{"formula": "CrSnSbO6", "sg": "P42nm", "case": "at 600 K", "xc": "r2SCAN+U", "median free path (heat carriers) [nm]": 52, "median speed (heat carriers) [km/s]": 3.9, "median lifetime (heat carriers) [ps]": 11}
{"formula": "C14H14N4O6", "sg": "P-1", "case": "at 1 GPa", "observed": "C14H14N4O6 (P-1) at ambient pressure: volume 9.58 Å³/atom (150 K, diffraction)", "xc": "rVV10", "volume [Å³ per atom]": 8.4}
{"formula": "cubic TiFe₄Zn", "sg": "F4̄3m", "xc": "r²SCAN", "density [g/cm³]": 7.22}
{"formula": "monoclinic Lu₂WO₆", "sg": "P2/c", "case": "Lu self-interstitial (Luᵢ)", "xc": "HSE", "remark": "further charges may be stable", "transition level above valence band (+3/+2) [eV]": 3.34, "transition level below conduction band (+3/+2) [eV]": 1.38, "transition level above valence band (+2/+1) [eV]": 4.31, "transition level below conduction band (+2/+1) [eV]": 0.40}
{"formula": "tetragonal NbAu₄", "sg": "I4/mmm", "xc": "r²SCAN", "elastic constant (C11) [GPa]": 197, "elastic constant (C12) [GPa]": 128, "elastic constant (C13) [GPa]": 156, "elastic constant (C33) [GPa]": 185, "elastic constant (C44) [GPa]": 45.1, "elastic constant (C66) [GPa]": 29.4}
{"formula": "hexagonal Nb₂Mn₃Fe", "sg": "P6₃/mmc", "xc": "r²SCAN", "log moment slope with log volume": 2.31, "hydrostatic bulk modulus [GPa]": 139}
{"formula": "amorphous 78.8SiO₂·17.6BaO·3.6B₂O₃", "xc": "r2SCAN+rVV10", "remark": "a learned potential made the glass", "longitudinal speed of sound [km/s]": 4.68, "transverse speed of sound [km/s]": 2.76}
{"formula": "triclinic Ba₂Cu₇(AsO₄)₆", "sg": "P1̄", "xc": "HSE", "calculated least direct gap [eV]": 3.68}